Calculated properties

Calculations on titanium iridium platinum germanide (Ti4IrPt3Ge4) in P-43m with r²SCAN yield a mean linear expansion coefficient α at 300 K of 7.023 ppm/°C, a mode-averaged Grüneisen parameter at T = 300 K of 1.600, a heat capacity at constant pressure (300 K) of 285.4 J/(mol K) and an entropy at 298.15 K of 372.7 J/(mol K). Calculations on Y2Fe2Ir3B4 in Fmmm with r²SCAN yield a convex hull distance ΔE_hull of 42 meV/atom, a cohesive energy of 6.43 eV per atom, an electronic DOS g(EF) of 0.35 per eV per atom, a bare Sommerfeld coefficient of 9.0 mJ/(mol K²), a density ρ of 10.21 g cm⁻³ and a formation energy per atom including spin-orbit coupling of -0.632 eV per atom. Calculations on scandium palladium phosphide (ScPdP) in P2_1/m with r²SCAN yield a convex hull distance ΔE_hull of 8 meV/atom, a cohesive energy of 5.17 eV per atom, an electronic DOS g(EF) of 0.14 per eV per atom, a bare Sommerfeld coefficient of 1.02 mJ/(mol K²) and a density ρ of 6.40 g cm⁻³. With r2SCAN, quasi-harmonic to first order, at constant pressure, with the electrons' part, if any, we obtain for olivine-type Al2BeO4 a constant-pressure heat capacity Cp at 300 K computed with the r2SCAN functional of 105.7 J/(mol K). Experimentally, it has a heat capacity of 105.4 J/(mol K) (298.15 K, evaluated compilation). With r²SCAN, we obtain for the Zr-Ni-Ga compound Zr2Ni3Ga in P6_3/mmc a convex hull distance ΔE_hull of 54 meV/atom, a cohesive energy of 5.21 eV per atom, an electronic DOS g(EF) of 0.72 per eV per atom, a bare Sommerfeld coefficient of 10.26 mJ/(mol K²) and a density ρ of 8.23 g cm⁻³. Calculations on bismuth zinc oxide (Bi2ZnO6) in P4_2/mnm with r2SCAN, harmonic yield a band-edge frequency ratio f_upper/f_lower of the first phononic bandgap calculated with r2SCAN (1 if no gap exists) of 1.19, a DFT-r2SCAN zero point energy of 59.0 meV/atom and a r2SCAN phonon entropy Sph(298 K) of 201.6 J/(mol K). Calculations on InS in Pnnm with a learned potential, harmonic, on a structure that the potential relaxed and DFT didn't yield an upper-to-lower edge frequency ratio of the lowest phonon band gap (machine-learning potential, 1 if no gap) of 1.24, an EZP (ML potential) of 34.3 meV/atom and a MLIP vibrational entropy S_vib at 298 K of 67.4 J/(mol K). Experimentally, it has a standard entropy of 16.5 cal/(mol K) (298 K). With PBEsol+DMFT at 600 K with a fixed double counting, we obtain for hafnium vanadium iron carbide (HfVFeC) in I4mm (double counting: fixed, bands: pbesol, kelvin: 600) a spectral weight on magnetic ions normalised to the total at the poorer edge of the DMFT energy gap, assigned 0 if there is no gap or a broad band sets it of 0.00 % and an electronic heat capacity coefficient by DMFT of 20.8 mJ/(mol K²). With r2SCAN, harmonic, at constant volume, we obtain for the Nb-Fe-Sn compound NbFeSn in F-43m a harmonic heat capacity at 298 K by r2SCAN of 69.9 J/(mol K). With r²SCAN, we obtain for Au2SnGe in R-3m a convex hull distance ΔE_hull of 96 meV/atom, a cohesive energy of 3.47 eV per atom, an electronic DOS g(EF) of 0.45 per eV per atom, a bare Sommerfeld coefficient of 4.20 mJ/(mol K²), a density ρ of 11.51 g cm⁻³ and a formation energy per atom including spin-orbit coupling of 0.029 eV per atom. Calculations on the Ti-Nb-Al compound Ti4NbAl in P2_1/m with r2SCAN, quasi-harmonic to first order, at constant pressure, with the electrons' part, if any yield a constant-pressure heat capacity Cp at 300 K computed with the r2SCAN functional of 143.4 J/(mol K). With PBEsol+DMFT, we obtain for FeMn4 in I4/m (at 4 GPa) a Sommerfeld coefficient of 34.050 mJ/(mol K²). Calculations on manganese chromium sulfide (MnCrS4) in P2/m with r2SCAN+rVV10 yield a convex hull distance ΔE_hull of 56 meV/atom, a cohesive energy of 4.05 eV per atom, an electronic DOS g(EF) of 0.36 per eV per atom, a bare Sommerfeld coefficient of 5.10 mJ/(mol K²) and a density ρ of 3.72 g cm⁻³. Calculations on GePt4Sb3Sr2 in P-4m2 with r²SCAN yield a convex hull distance ΔE_hull of 19 meV/atom, a cohesive energy of 4.63 eV per atom, an electronic DOS g(EF) of 0.47 per eV per atom, a bare Sommerfeld coefficient of 11.2 mJ/(mol K²), a density ρ of 10.3 g cm⁻³ and a formation energy per atom including spin-orbit coupling of -0.814 eV per atom. With r²SCAN, we obtain for barium bismuth tin oxide (Ba4BiSn3O12) in Im-3m a convex hull distance ΔE_hull of 27 meV/atom, a cohesive energy of 5.03 eV per atom, an electronic DOS g(EF) of 0.14 per eV per atom, a bare Sommerfeld coefficient of 6.8 mJ/(mol K²), a density ρ of 7.33 g cm⁻³ and a formation energy per atom including spin-orbit coupling of -2.290 eV per atom. With r²SCAN, we obtain for titanium copper silicide (TiCuSi) in Pnma an isochoric molar heat capacity at 50 K of 9.6 J/(mol K), an isochoric molar heat capacity at 100 K of 32.4 J/(mol K), an isochoric molar heat capacity at 200 K of 57.0 J/(mol K), an isochoric molar heat capacity at 298 K of 65.7 J/(mol K), an isochoric molar heat capacity at 600 K of 72.3 J/(mol K) and an isochoric molar heat capacity at 1000 K of 73.8 J/(mol K). With r2SCAN, harmonic, we obtain for BrCl2Li7O2 in I4/mmm a band-edge frequency ratio f_upper/f_lower of the first phononic bandgap calculated with r2SCAN (1 if no gap exists) of 1, a DFT-r2SCAN zero point energy of 53.0 meV/atom and a r2SCAN phonon entropy Sph(298 K) of 286 J/(mol K). Calculations on calcium plutonium bromide (CaPu3Br8) in R-3m with r2SCAN+rVV10 yield a convex hull distance ΔE_hull of 44 meV/atom, a cohesive energy of 3.99 eV per atom, an electronic DOS g(EF) of 0.18 per eV per atom, a bare Sommerfeld coefficient of 5.0 mJ/(mol K²), a density ρ of 5.82 g cm⁻³ and a formation energy per atom including spin-orbit coupling of -1.812 eV per atom. Calculations on cadmium arsenide (CdAs2) in I4_122 (at 1.5 GPa) with PET-OMAD-S (machine-learned potential) yield a minimum optical phonon frequency ω_min at the Γ point (imaginary modes negative) of 42.70 1/cm, a mean linear expansion coefficient α at 300 K of 7.563 ppm/°C, a mode-averaged Grüneisen parameter at T = 300 K of 0.641, a heat capacity at constant pressure (300 K) of 71.64 J/(mol K) and an entropy at 298.15 K of 120.93 J/(mol K). Calculations on the Sc-Ag-Au compound Sc2AgAu in P4/mmm with r²SCAN yield a convex hull distance ΔE_hull of 23 meV/atom, a cohesive energy of 4.16 eV per atom, an electronic DOS g(EF) of 0.65 per eV per atom, a bare Sommerfeld coefficient of 6.12 mJ/(mol K²), a density ρ of 8.35 g cm⁻³ and a formation energy per atom including spin-orbit coupling of -0.590 eV per atom. With r2SCAN, harmonic, at constant volume, we obtain for Al2As4MgSi in I-42m a harmonic heat capacity at 298 K by r2SCAN of 176.0 J/(mol K). With r²SCAN, we obtain for the Ta-Fe-Pt compound Ta3Fe8Pt in R3m a convex hull distance ΔE_hull of 12 meV/atom, a cohesive energy of 5.72 eV per atom, an electronic DOS g(EF) of 0.75 per eV per atom, a bare Sommerfeld coefficient of 21.1 mJ/(mol K²), a density ρ of 12.44 g cm⁻³ and a formation energy per atom including spin-orbit coupling of -0.149 eV per atom. Calculations on W2MoCrC4 in P-62m with PBEsol+DMFT yield a Sommerfeld coefficient of 4.304 mJ/(mol K²). Calculations on the Sc-Ni-In compound ScNi6In6 in Immm with r²SCAN yield a convex hull distance ΔE_hull of 63 meV/atom, a cohesive energy of 3.80 eV per atom, an electronic DOS g(EF) of 0.53 per eV per atom, a bare Sommerfeld coefficient of 16.4 mJ/(mol K²) and a density ρ of 8.67 g cm⁻³. With r²SCAN, we obtain for Ho2O3 in C2/m a lattice vibrational entropy at 50 K of 10.5 J/(mol K), a lattice vibrational entropy at 100 K of 33.5 J/(mol K), a lattice vibrational entropy at 200 K of 78.5 J/(mol K), a lattice vibrational entropy at 298 K of 115.5 J/(mol K), a lattice vibrational entropy at 600 K of 193.5 J/(mol K) and a lattice vibrational entropy at 1000 K of 255.0 J/(mol K). Experiment gives Ho2O3 (cubic, Ia-3) a standard entropy of 158.2 J/(mol K) (298 K). With r2SCAN, harmonic, we obtain for TiWFe4Al2 in P4/mmm a band-edge frequency ratio f_upper/f_lower of the first phononic bandgap calculated with r2SCAN (1 if no gap exists) of 1.04, a DFT-r2SCAN zero point energy of 50.9 meV/atom and a r2SCAN phonon entropy Sph(298 K) of 168.8 J/(mol K). Calculations on GeLaOsSi in P2_1/m with r²SCAN yield a convex hull distance ΔE_hull of 0.0 meV/atom, a cohesive energy of 5.95 eV per atom, an electronic DOS g(EF) of 0.37 per eV per atom, a bare Sommerfeld coefficient of 3.48 mJ/(mol K²), a density ρ of 8.98 g cm⁻³ and a formation energy per atom including spin-orbit coupling of -0.790 eV per atom. Calculations on the Fe-Ni compound Fe5Ni4 in I4/mmm with r²SCAN yield an isochoric molar heat capacity at 50 K of 36.0 J/(mol K), an isochoric molar heat capacity at 100 K of 117.0 J/(mol K), an isochoric molar heat capacity at 200 K of 186.3 J/(mol K), an isochoric molar heat capacity at 298 K of 206.1 J/(mol K), an isochoric molar heat capacity at 600 K of 219.6 J/(mol K) and an isochoric molar heat capacity at 1000 K of 222.3 J/(mol K). With r2SCAN+rVV10, we obtain for cobalt hafnium telluride (CoHfTe2) in Cmce a convex hull distance ΔE_hull of 146 meV/atom, a cohesive energy of 4.76 eV per atom, an electronic DOS g(EF) of 0.22 per eV per atom, a bare Sommerfeld coefficient of 2.08 mJ/(mol K²), a density ρ of 8.50 g cm⁻³ and a formation energy per atom including spin-orbit coupling of -0.585 eV per atom. With GGA-PBEsol, we obtain for the Ta-Cu compound Ta3Cu in Pm-3n a minimum optical phonon frequency ω_min at the Γ point (imaginary modes negative) of 67.03 1/cm, a mean linear expansion coefficient α at 300 K of 7.927 ppm/°C, a mode-averaged Grüneisen parameter at T = 300 K of 1.911, a heat capacity at constant pressure (300 K) of 100.96 J/(mol K) and an entropy at 298.15 K of 161.68 J/(mol K). Calculations on TiIrO4 in Cmmm with r²SCAN yield a convex hull distance ΔE_hull of 72 meV/atom, a cohesive energy of 5.93 eV per atom, an electronic DOS g(EF) of 0.38 per eV per atom, a bare Sommerfeld coefficient of 5.34 mJ/(mol K²), a density ρ of 7.94 g cm⁻³ and a formation energy per atom including spin-orbit coupling of -2.087 eV per atom. With r2SCAN+rVV10, we obtain for S2Se4Ta2V in R3m a convex hull distance ΔE_hull of 99 meV/atom, a cohesive energy of 5.22 eV per atom, an electronic DOS g(EF) of 0.34 per eV per atom, a bare Sommerfeld coefficient of 7.11 mJ/(mol K²), a density ρ of 7.02 g cm⁻³ and a formation energy per atom including spin-orbit coupling of -0.938 eV per atom.